## CuSnF6 in C2/c, no. 15
r²SCAN results
volume: 12.8 Å³ per atom
experiment: CuSnF6 (R-3): volume 13.12 Å³/atom (diffraction)

## Ce3ScHf2P6 in C2/m, no. 12
r²SCAN results
volume: 21.6 Å³ per atom

## Sr2RhPtN in P4/mmm
r²SCAN results
volume: 21.3 Å³ per atom

## SrCa2Zn2 in Cmmm, no. 65
r²SCAN results
volume: 31.8 Å³ per atom

## SrMo2O5 in R3m, no. 160
r²SCAN results
volume: 12.0 Å³ per atom

## Ru3Pd in Pmmn, no. 59
r²SCAN results
volume: 13.8 Å³ per atom

## AgPSe in Pnma, -1.6% biaxial strain in the (001) plane
MACE-MPA-0 (machine-learned potential) results
volume: 22.8 Å³ per atom

## CoPt6Sn in P4/mmm, no. 123
PET-OMat-S (machine-learned potential) results
volume: 15.7 Å³ per atom

## Cs2TlCl5 in I4mm, no. 107, under uniaxial strain of -0.75% in the [110] direction
LDA results
volume: 32.0 Å³ per atom
experiment: unstrained Cs2TlCl5 (Pnma): volume 32.49 Å³/atom (diffraction)

## Tl2NbBr4F2 in I4/mmm, no. 139
r2SCAN+rVV10 results
volume: 26.8 Å³ per atom

## Pd2CuAs in Fm-3m, no. 225
HISS+SOC results
volume: 14.3 Å³ per atom

## Li6NI2Br in I4/m, no. 87
r²SCAN results
volume: 19.8 Å³ per atom

## SrCa2 in P4/nmm, no. 129
r²SCAN results
volume: 47.4 Å³ per atom

## Al2InGaN4 in Amm2, no. 38
LDA results
volume: 11.6 Å³ per atom

## Fe7Ni5 in Cmmm, no. 65
r²SCAN results
volume: 11.3 Å³ per atom

## Zr2SiC in P63/mmc, no. 194
PBEsol results
volume: 15.8 Å³ per atom

## ZnIn2Te2S2 in C2, no. 5
r2SCAN+rVV10 results
volume: 28.7 Å³ per atom

## Ga3Al2N5 in I-4m2, at 2 GPa
mBEEF results
volume: 10.8 Å³ per atom

## Mg3ZnO4 in Pmmm, no. 47
LDA results
volume: 9.1 Å³ per atom

## RbPt2Se3 in R-3m, no. 166
PBEsol results
volume: 26.6 Å³ per atom

## HgAs2 in P63/mmc, no. 194
optB86b-vdW results
volume: 26.3 Å³ per atom

## BaSrMgAsP in Cmc21, no. 36
r2SCAN+rVV10 results
volume: 29.2 Å³ per atom

## MgPd6Sb2 in C2/m, no. 12
r²SCAN results
volume: 16.4 Å³ per atom

## MnN in R3m, no. 160
HSE06 results
volume: 11.7 Å³ per atom

## rhombohedral NdOF in R-3m
r2SCAN+rVV10 results
volume: 14.8 Å³ per atom
experiment: volume 14.74 Å³/atom (diffraction)

## Cu2CdGeS2Te2 in Ama2, no. 40, biaxial ε∥ = +1.6%, (100) plane
MACE-MPA-0 (machine-learned potential) results
volume: 25.1 Å³ per atom

## CaZr2TeO8 in Cmmm, -1.5% biaxial strain in the (001) plane
SevenNet-l3i5+D3(BJ) (machine-learned potential) results
volume: 12.8 Å³ per atom

## SrFe4Sb12 in Im-3, no. 204, spin-paired calculation
r²SCAN results
volume: 22.6 Å³ per atom

## Heusler MnCo2Sn
r²SCAN results
volume: 13.2 Å³ per atom
experiment: volume 13.57 Å³/atom (diffraction)

## ZrRh4Zn3 in R-3m, no. 166
r²SCAN results
volume: 14.3 Å³ per atom

## Pd2Cu2Au7 in Immm
r²SCAN results
volume: 16.6 Å³ per atom

## CoNi2InC in P4/mmm, no. 123
r²SCAN results
volume: 11.3 Å³ per atom